{"compound": "IrS2", "space_group": "P42/mnm", "method": "TM", "volume [Å³/atom]": 17.4, "experiment": "IrS2 (Pnma): volume = 16.54 Å³/atom (diffraction)"}
{"compound": "Lu(OH)2Cl", "space_group": "Pnma", "method": "r2SCAN+rVV10", "exfoliation energy [meV/Å²]": 49.6, "exfoliation energy [meV/atom]": 89, "layer ionisation energy [eV]": 7.53, "layer electron affinity [eV]": 2.63, "layer thickness between outermost nuclei [Å]": 5.26}